sodium monophosphide (NaP) [P2_12_12_1] was studied in r²SCAN, where its largest Pockels coefficient equals 2.65 pm/V, its largest n3r equals 38.9 pm/V and its largest n3r over the permittivity along the field equals 3.09 pm/V. Within r2SCAN+U, MnV(PO4)2F2 [P-1] (at 300 K) is found to have a lattice thermal conductivity (a) of 7.2 W/(m K), a lattice thermal conductivity (b) of 6.7 W/(m K) and a lattice thermal conductivity (c) of 6.8 W/(m K). Within r2SCAN+rVV10, SrSnBr4 [P2/m] is found to have a mean Bader basin volume (Sr) of 19.5 Å³, a mean Bader basin volume (Sn) of 24.0 Å³ and a mean Bader basin volume (Br) of 41.3 Å³. amorphous Zr19Si8.7Hf5.7O66.7 was studied in r2SCAN+rVV10 (remark: a learned potential made the glass), where its Cahill-Pohl minimum thermal conductivity at 300 K equals 1.0 W/(m K), its Cahill-Pohl minimum thermal conductivity at high temperature equals 1.2 W/(m K), its longitudinal speed of sound equals 5.61 km/s and its transverse speed of sound equals 2.99 km/s. Within HSE, the (100) face of CsHg2GaSe4 [I222] (13.3 Å film) is found to have a surface energy of 0.26 J/m2. Within r2SCAN+U shifted to the HSE06 gap, trirutile LiNiFeF6 [P4_2nm] is found to have an onset of direct absorption at 1 per μm of 4.74 eV, a calculated onset above band gap of 0.51 eV, an onset of direct absorption at 10 per μm of 4.95 eV, a direct absorption at 589 nm of 0.00 per μm and an efficiency of an ideal solar cell 0.5 μm thick by direct absorption of 0.0 %. Within DD-r2SCANH with spin-orbit coupling, ThZnAsN [R-3m] is found to have a calculated band gap of 1.33 eV. V3WTe7Se [R3m] was studied in r2SCAN + SOC, where its orbital moments (spins along c, Se) equals 0.001 μB. Within HSE, SrGaB2O6 [R-3] is found to have a density of states within about 0.2 eV of the Fermi level of 0.562 states/eV per atom. Within derived from HSE06, and from the study of self-trapping (r2SCAN, with the carrier's self-interaction removed), with any spin-orbit correction, Rb2Nb3Cl9 [C2/m] is found to have a calculated band gap, with any spin-orbit shift, less the depth of the self-trapped electron's level of 0.76 eV. Electrons in PtGeO4 [C2/m] was studied in HSE06 + SOC, where its highest power factor over relaxation time (300 K) equals 5.6 ×10¹⁰ W/(m K² s), its highest power factor over relaxation time (600 K) equals 25 ×10¹⁰ W/(m K² s) and its highest power factor over relaxation time (900 K) equals 48 ×10¹⁰ W/(m K² s). C12H13NO5 [P2_1] was studied in r2SCAN+rVV10, where its volume equals 8.8 Å³/atom. LaZn3Ge [Cmcm] was studied in r²SCAN, where its plasma energy (a) equals 4.8 eV, its plasma energy (b) equals 4.8 eV and its plasma energy (c) equals 4.2 eV. A pair made of substitutional Si on the Hf site and substitutional Si on the Hf site in polar orthorhombic hafnia [Pca2_1] was studied in PBE0 (remark: the host may rearrange around Si_Hf–Si_Hf(+2)), where its transition level above valence band (+2/+1) equals 1.03 eV. Within HSE, a pair made of substitutional F on the O site and substitutional La on the Hf site in zircon-type hafnium orthosilicate (remark: the host may rearrange around F_O–La_Hf(-2); the host may rearrange around F_O(-1)) is found to have a binding energy (positive if they attract) (Fermi level at the conduction band's bottom) of -0.03 eV. barium sulfate (BaSO4) [I-42m] was studied in r²SCAN, where its volume equals 16.6 Å³/atom. When BaSO4 (Pnma) is measured, the volume is 14.45 Å³/atom (diffraction). MgZn3O4 [Cm] was studied in r²SCAN, where its energy of formation equals -1.95 eV/atom. Within r²SCAN, RuAl3 [P6_3/mmc] (-2% biaxial strain in the (11-20) plane) is found to have a lattice constant a of 4.156 Å, a lattice constant c of 7.789 Å, a density of 5.107 g/cm³, a mean distance to the nearest neighbour of 2.479 Å, a shortest distance from Ru to its first shell of neighbours of 2.398 Å and a longest distance from Ru to its first shell of neighbours of 2.788 Å. Within r2SCAN+U, Cu2Fe2Ge4O13 [P2_1/m] is found to have a calculated band gap of 1.96 eV. Cs3WF6 [P4/mnc] was studied in r2SCAN+U, where its nearest neighbours (W–F) equals 2.08 Å and its nearest neighbours (Cs–F) equals 2.86 Å. CdZn4S5 [P3m1] was studied in r²SCAN, where its electron Frohlich coupling equals 0.615, its electron polaron binding equals 25 meV, its electron polaron mass equals 0.26 m_e and its mean longitudinal polar phonon equals 41 meV. Sr4Ru6O18F [I23] was studied in r²SCAN, where its mean Bader charge (Sr) equals 1.70 e, its mean Bader charge (Ru) equals 2.02 e, its mean Bader charge (O) equals -1.01 e and its mean Bader charge (F) equals -0.87 e. Ti6MoSb2 [P-62m] was studied in r²SCAN, where its elastic constant (C11) equals 168 GPa, its elastic constant (C12) equals 128 GPa, its elastic constant (C13) equals 90.0 GPa, its elastic constant (C33) equals 155 GPa and its elastic constant (C44) equals 68.5 GPa. SrScAs [P4/nmm] was studied in HSE (remark: without LO-TO splitting), where its top optical phonon equals 289 cm-1. Within HSE06 + SOC, n-type conduction in K3Si(NO3)F6 [P6_3/mmc] (remark: The electrons are so heavy that they may hop rather than move in bands, which the calculation assumes) is found to have a Seebeck coefficient at 300 K (doping 1e+18 per cm³) of -664 μV/K, a Seebeck coefficient at 300 K (doping 1e+19 per cm³) of -466 μV/K, a Seebeck coefficient at 300 K (doping 1e+20 per cm³) of -272 μV/K and a Seebeck coefficient at 300 K (doping 1e+21 per cm³) of -99 μV/K. K3Na2TlBr6 [C2/m] was studied in r2SCAN+rVV10, where its mean Bader basin volume (K) equals 21.6 Å³, its mean Bader basin volume (Na) equals 10.3 Å³, its mean Bader basin volume (Tl) equals 31.7 Å³ and its mean Bader basin volume (Br) equals 44.7 Å³. TlIO2F2 [Pca2_1] was studied in r²SCAN, where its calculated least direct gap with spin-orbit coupling equals 3.89 eV. the tetragonal CdSnAs2(101)/tetragonal CdSnP2(101) heterojunction, fit 3 was studied in r2SCAN+rVV10 with dielectric-dependent hybrid r2SCAN band edges (remark: not checked against measurements), where its valence offset (film less substrate) equals 0.44 eV and its conduction offset (film less substrate) equals -0.66 eV. MnZr2Se4 [C2/m] was studied in r²SCAN, where its energy of formation equals -1.39 eV/atom. Mg2Sb [C2/m] was studied in r²SCAN, where its permittivity at 633 nm (ε1) equals 3.5 and its permittivity at 633 nm (ε2) equals 14. Within r²SCAN, Ni2RhZnN [P4/mmm] is found to have an interband ε2 (3 eV) of 6.3 and an interband ε2 (5 eV) of 9.0. Within HSE, KYSnBr6 [P-31c] is found to have a calculated least direct gap of 4.45 eV, a calculated band gap with spin-orbit coupling of 4.22 eV and a calculated least direct gap with spin-orbit coupling of 4.22 eV.